Computed values

r²SCAN+rVV10 predicts that In2Te3Se2 in C2/m has a largest principal effective mass of holes of 11.78 mₑ, a VB1–VB2 splitting at the VBM of 0.49 eV, a minimum interband spacing to the next-higher band over near-edge electron states of 0.50 eV, a minimum energy spacing between the highest and second-highest valence bands near the band edge of 0.22 eV and an average in-plane m_h* of 0.53 mₑ.
DD-r²SCANH with spin-orbit coupling gives Li2Sr2SbP in P-6m2 a theoretical bandgap of 1.8 eV.
PW91 gives Ti2InC in P6_3/mmc a volume per atom of 15 A^3/atom.
GW (G0W0 from PBE) gives MoSTe in R3m (+2% uniaxial strain along [1-100]) a theoretical E_g (direct) of 1.717 eV.
PBE0@PBE predicts that alpha-AlF3 in R-3c (+3% biaxial strain in the (0001) plane) has a theoretical bandgap of 10.8 eV. As measured, unstrained AlF3 (R-3c) has a band gap of 11.0 eV (approximate value).
r²SCAN+rVV10 predicts that zinc-blende GeSi has a conduction-band density of states effective mass of 1.20 mₑ, a smallest principal value of the conduction-band effective mass tensor of 0.29 mₑ, an electron effective mass in the heaviest direction of 0.29 mₑ, an energy of the next band above the CBM at the same k-point, relative to the CBM of 0.73 eV, a valence-band DOS effective mass of 0.95 mₑ and a smallest principal effective mass of holes of 0.25 mₑ.
r²SCAN predicts that USiB in P6_3/mmc has a formation energy per atom of -0.5 eV per atom.
r²SCAN predicts that HfNbGaC in P3m1 has an incompressibility of 165 GPa.
GGA-PBEsol gives wurtzite MgTe (remark: without LO-TO splitting) a highest phonon wavenumber at q = 0 (without LO–TO splitting) of 262 cm⁻¹.
PBE+D3(BJ) predicts that Sn2S3Se in Cm (remark: doubtful) has a static relative permittivity of 17.
GGA-PBE predicts that Cr2Pt4Ge in I4/mmm has a volume per atom of 16 A^3/atom.
GGA-PBEsol gives K4Cl3F in Pm-3m (remark: doubtful) a harmonic mean of the directional hole effective masses of 4.821 mₑ.
r²SCAN+rVV10 gives TlBiTe2 in I41/amd a volume per atom of 34 A^3/atom.
WC gives rhombohedral LaAlO3 (at 4 GPa) a theoretical bandgap of 3.8 eV. In experiments on LaAlO3 (R-3c) at ambient pressure, the band gap is 5.6 eV (single crystal, optical measurement).
HSE06 gives AgBiP2Se6 in R3 a formation energy per atom of -0.2 eV per atom.
r²SCAN predicts that Mn2Co2N in P4/mmm (-2% biaxial strain in the (110) plane) has a theoretical bandgap of 0.0 eV.